orthorhombic Li3BS3 (lithium orthothioborate) (Pnma, no. 62); r2SCAN; mean Li on-site force constant: 40 N/m; mean B on-site force constant: 293 N/m; mean S on-site force constant: 156 N/m
triclinic BaSrCeHfO6 (P-1, no. 2); r2SCAN; elastic shear modulus: 64 GPa; Young's modulus E: 166 GPa
tetragonal MgAu5Zn4 (P4/mmm, no. 123); r2SCAN; DOS(E_F): 0.23 per eV per atom
orthorhombic Mg3Nb2O8 (Cmce, no. 64); r2SCAN; effective mass of electrons along the crystallographic c axis: 2.1 m_e; electron effective mass along b: 3.6 m_e; m_e* along a: 8.8 m_e
GeI2 (R-3m); rev-vdW-DF2; volume: 35.9 Å^3/atom; vs experiment: GeI2 (P-6m2): volume = 32.94 Å³/atom (diffraction)
rhombohedral MgGa2Se4 (magnesium gallium selenide) (R-3m, no. 166); HSE06+D3; wavenumber of the lowest-lying optical phonon at the Brillouin zone centre (negative if imaginary): 33.34 cm^-1
tetragonal RbEu4F10 (I4/mmm, no. 139); HSE06; calculated band gap in one spin channel: 8.23 eV
orthorhombic Nb4Cr3Ru (Pmmm, no. 47); r2SCAN; imaginary part of the dielectric constant due to interband transitions at 3 eV: 27; imaginary part of the dielectric constant due to interband transitions at 5 eV: 17
orthorhombic EuAu (Pnma, no. 62); r2SCAN; volume: 27.1 Å^3/atom
monoclinic erbium oxide hydroxide; r2SCAN; stiffness coefficient c46: 13.2 GPa
rhombohedral KCmNb6Cl18 (R3, no. 146); r2SCAN+rVV10; absolute difference between majority- and minority-spin VBM energies: 0.00 eV; spin splitting between the conduction band edges: 0.00 eV
tetragonal Zn3MoN4 (I-42m, no. 121); r2SCAN; volume: 12.1 Å^3/atom; vs experiment: Zn3MoN4 (Pmn21): volume = 12.33 Å³/atom (295 K, diffraction)
cubic Cu3CdFe4O12 (Im-3, no. 204); r2SCAN+U; 2p-projected electron count per O site in the occupied bands: 5.1; mean energy of the filled oxygen 2p states measured from the Fermi level: -3.26 eV
cubic Tl2MnVF6 (Fm-3m, no. 225); r2SCAN+U; effective density of states for holes at T = 300 K: 4.5e+21 per cm³; splitting between the top valence band and the next same-spin band: 0.00 eV; separation of the valence-band edges of the two spin channels: 2.13 eV
monoclinic TaOI2 (C2/m, no. 12); r2SCAN+rVV10; stiffness coefficient c46: -2.5 GPa
monoclinic TiCoNi4Al4 (Cm, no. 8), (010)-oriented surface, 4.1 Å film; r2SCAN; average nearest-neighbor distance: 2.428 Å; slab thickness d between the centres of the outermost atoms: 2.342 Å; minimum atomic pair distance r_min: 2.413 Å
tetragonal BaCoNiGe2 (I-4m2, no. 119); r2SCAN with spin–orbit coupling; orbital moment μ_L of Co with magnetisation parallel to [110]: 0.071 μB; orbital moment μ_L of Co with magnetisation parallel to [1 −1 0]: 0.070 μB
BaCeI4 (C2/c); r2SCAN+U; 5p-projected electron count per Ba site in the occupied bands: 6.0; mean energy of the filled barium 5p states measured from the Fermi level: -15.71 eV; 5d-projected electron count per Ce site in the occupied bands: 1.8; 4f-projected electron count per Ce site in the occupied bands: 1.4; mean energy of the filled cerium 4f states measured from the Fermi level: -1.01 eV; 5p-projected electron count per I site in the occupied bands: 5.5
2-manganese tetraphosphide; r2SCAN with spin–orbit coupling (remark: The undoped crystal's own electrons and holes change the coefficient by 10 μV/K or more up to 10¹⁸ per cm³ at 600 K and up to 10²⁰ at 900 K, and the second set's often at heavier doping and lower temperature too. Those values, of which some even have their sign reversed, hang on the gap, and on giving electrons and holes the same relaxation time. r2SCAN usually makes a gap too narrow. HSE06 gives these bands a gap of 1.52 eV); undoped σ/τ along the least conducting axis at 300 K: 6e-06 ×10¹⁸ per Ω m s; undoped σ/τ along the least conducting axis at 600 K: 0.011 ×10¹⁸ per Ω m s; undoped σ/τ along the least conducting axis at 900 K: 0.21 ×10¹⁸ per Ω m s
orthorhombic KCuMnSe2S (Cmcm, no. 63); r2SCAN; magnetization: 0.28 T; spin polarisation at the Fermi level: 73 %
monoclinic TlPb2NpBr8 (P2/m, no. 10); r2SCAN+rVV10; minimum Np–Br interatomic distance: 2.88 Å; minimum Pb–Br interatomic distance: 2.94 Å; minimum Tl–Br interatomic distance: 3.21 Å
Na2CaMnCl6 (R3); r2SCAN+U+rVV10; volume: 24.1 Å^3/atom
tetragonal AgCu2NbSe4 (P-42m, no. 111), Mg incorporated on the Cu sublattice; DD-RSH-CAM (remark: further charges may be stable); transition level ε(+1/0) measured from the VBM: 1.60 eV; transition level ε(+1/0) measured down from the CBM: 0.87 eV
tetragonal TiAlN2(001) [rock salt (100)] on a monoclinic LuTaO4(010) substrate; r2SCAN+rVV10 (remark: this method failed a lab check: work of separation); W_sep: 1.12 J m-2